First-principles data

compound, symmetry, system, functional, result, experimental value
trigonal Be2 Cd1 Se4 Zn1, "P3m1, No. 156", -, HSE06, calculated smallest direct gap 2.297 eV; hole mass (harmonic mean over directions) 0.458 m_e, -
strontium pyroantimonate weberite, -, -2.4% biaxial strain in the (001) plane, RS-DDH, calculated smallest direct gap 5.022 eV, -
SrGaPO, P3m1, -, evGW@r2SCAN, calculated smallest direct gap 3.626 eV, -
Al2GaB2P5, Cm, +4.5% uniaxial strain along [010], PBEsol+D3, calculated smallest direct gap 0.648 eV, -
hexagonal Cu1 S7 Sn1 Y3, "P6_3, No. 173", "+3% biaxial strain in the (0001) plane, other dimensions held", PBEsol, calculated smallest direct gap 1.636 eV, -
rhombohedral magnesium carbodiimide (MgCN2), "R-3m, No. 166", +1% biaxial strain in the (11-20) plane, HSE06, "calculated smallest direct gap 5.886 eV; energy relative to the unstrained cell 1.815 meV/atom; mean in-plane stress, positive in tension 2.889 GPa", -
RaGa2H6, R3m, -, RS-DDH+SOC, calculated smallest direct gap 4.232 eV, -
Ca5Se4Te, I4/m, -3% biaxial strain in the (001) plane, M06, calculated smallest direct gap 4.111 eV, -
kesterite Cu2ZnGeS4, I-4, +1% biaxial strain in the (100) plane, HSE06, "calculated smallest direct gap 1.974 eV; energy relative to the unstrained cell 1.176 meV/atom; mean in-plane stress, positive in tension 0.970 GPa", "unstrained Cu2ZnGeS4 (kesterite, I-4): band gap = 1.85 eV (direct)"
tetragonal SiS2, I-42d, -, HSE06, calculated smallest direct gap 4.413 eV; hole mass (harmonic mean over directions) 1.144 m_e, -
trigonal Bi2 Mg1 O6, "P-31m, No. 162", -, HSE06, calculated smallest direct gap 1.752 eV, "Bi2 Mg1 O6 (trirutile, P42/mnm): band gap = 1.61 eV"
monoclinic Ag1 Al1 Cd1 Se3, "Cm, No. 8", -, HSE06, calculated smallest direct gap 1.383 eV, -
Na2SiN2, C2/m, on the lattice of Na2CN2, r²SCAN, calculated smallest direct gap 1.951 eV, -
orthorhombic silver aluminum oxide (AgAlO2), "Pna2_1, No. 33", -, HSE06, calculated smallest direct gap 2.647 eV, -
monoclinic stannous monofluorophosphate (SnPO3F), "P2_1/c, No. 14", "2D form, 1 layer", r²SCAN, calculated smallest direct gap 4.323 eV, -
Ra3Sr3S2O4, P-1, -, LC-ωPBE, calculated smallest direct gap 8.470 eV, -
orthorhombic Nb1 O8 Sc2 Ta1, "Pnc2, No. 30", at 4 GPa, r²SCAN, calculated smallest direct gap 3.589 eV, -
rhombohedral Al1 B1 P2, "R3m, No. 160", "+2% uniaxial strain along [0001], other dimensions held", rSCAN, calculated smallest direct gap 1.801 eV, -
trigonal Ga1 In1 Se1 Te1, "P3m1, No. 156", -, DD-r2SCANH+SOC, calculated smallest direct gap 1.004 eV, -
hexagonal Cs1 Li1 Se1, "P-6m2, No. 187", on the lattice of CsLiS, DD-PBE0, calculated smallest direct gap 3.629 eV, -
CaBeF4, I41/a, +3.6% shear strain between [110] and [001], PBE0, calculated smallest direct gap 11.14 eV; energy relative to the unstrained cell 1.880 meV/atom; shear stress 1.522 GPa, -
monoclinic Sc2 Se1 Te2, "Cc, No. 9", +4.5% shear strain between [010] and [001], PBEsol, calculated smallest direct gap 0.394 eV, -
Ga2AlP2As, Cm, -0.8% uniaxial strain along [100], HSE06, calculated smallest direct gap 2.238 eV, -
monoclinic Au4 K1 Nb2 S8 Tl1, "Pm, No. 6", -, PBE0, calculated smallest direct gap 2.984 eV, -
rhombohedral cadmium(II) sulfide (CdS), "R3m, No. 160", -, PBEsol, calculated smallest direct gap 1.063 eV, "CdS (hexagonal (wurtzite), P63mc): band gap = 2.44 eV (powder, UV-Vis diffuse reflectance)"
trigonal Hf1 S4 Se6 Sn4, "P3m1, No. 156", +1% biaxial strain in the (0001) plane, HSE06+D3(BJ), calculated smallest direct gap 1.708 eV; median energy of the optical transitions 5.433 eV, -
rhombohedral Al2 As4 B1 In1, "R3m, No. 160", "(11-20) surface, 9.8 Å film", HSE12, calculated smallest direct gap 1.554 eV, -
CuPt-ordered Ga0.5Al0.5As, -, -, B1WC, calculated smallest direct gap 1.708 eV, -
cubic boron nitride (BN), "F-43m, No. 216", +2% uniaxial strain along [001], HSE06, calculated smallest direct gap 10.32 eV, "BN (hexagonal layered, P63/mmc): smallest direct gap = 6.36 eV (film, 300 K, photocurrent excitation spectroscopy)"
orthorhombic Ca1 O4 Sn1 Zn2, "Imm2, No. 44", -, HSE06+D3(BJ), calculated smallest direct gap 2.038 eV, -
BaCdO2, P3121, -, PBEsol0, calculated smallest direct gap 3.742 eV; shear modulus (Hill average) 20.08 GPa; Young's modulus (Hill average) 55.72 GPa; elastic constant C11 117.0 GPa; elastic constant C12 81.56 GPa; elastic constant C13 61.54 GPa, -
monoclinic Ca2 O8 Sn3, "C2/m, No. 12", -, AM05, calculated smallest direct gap 3.000 eV, -